{"compound": "orthorhombic Ga4BPAs4", "space_group": "Imm2, orthorhombic", "system": "(100)-plane biaxial strain: -1%", "method": "HSE", "calculated band gap [eV]": 1.00}
{"compound": "Rb2LaDySe4", "space_group": "P2/m", "method": "HSE", "remark": "4f levels left out", "calculated band gap [eV]": 2.80}
{"compound": "CuSnO(AsO4)", "space_group": "C2/c", "method": "HSE", "calculated band gap [eV]": 0.73}
{"compound": "2H-WTe2", "system": "(0001)-plane biaxial strain: +2.4%", "method": "HSE", "calculated band gap [eV]": 0.92, "experiment": "WTe2 (1T' monolayer, Pmn21): band gap = 0.06 eV (monolayer, film, doped, ARPES)"}
{"compound": "orthorhombic CuPt", "space_group": "Cmcm, orthorhombic", "method": "LDA", "calculated band gap [eV]": 0.00}
{"compound": "Anh-B (Mg14Si5O24)", "system": "(001)-plane biaxial strain: +1%", "method": "GGA-PBEsol", "calculated band gap [eV]": 4.66}
{"compound": "Bi2GeO5", "space_group": "Cmc21", "method": "GW (G₀W₀@r2SCAN)", "calculated band gap [eV]": 4.15, "experiment": "Bi2GeO5 (orthorhombic, Cmc21): optical gap = 3.35 eV (powder, nanostructure, from absorption edge near 370 nm, nanosheet microflowers, UV-vis diffuse reflectance)"}
{"compound": "monoclinic Ag2Y2Te3Se", "space_group": "Cm, monoclinic", "method": "HSE", "calculated band gap [eV]": 1.30}
{"compound": "monoclinic Hf3CrN5", "space_group": "P2_1/m, monoclinic", "method": "r²SCAN", "calculated band gap [eV]": 1.53}
{"compound": "monoclinic UInBr6", "space_group": "C2/m, monoclinic", "method": "HSE", "calculated band gap [eV]": 1.49}
{"compound": "orthorhombic SnW3Se4Te4", "space_group": "Pmm2, orthorhombic", "system": "constrained to the W3VSe4Te4 lattice", "method": "rev-vdW-DF2", "calculated band gap [eV]": 0.00}
{"compound": "Tl2SrO4", "space_group": "Pnma", "method": "HSE", "calculated band gap [eV]": 1.19}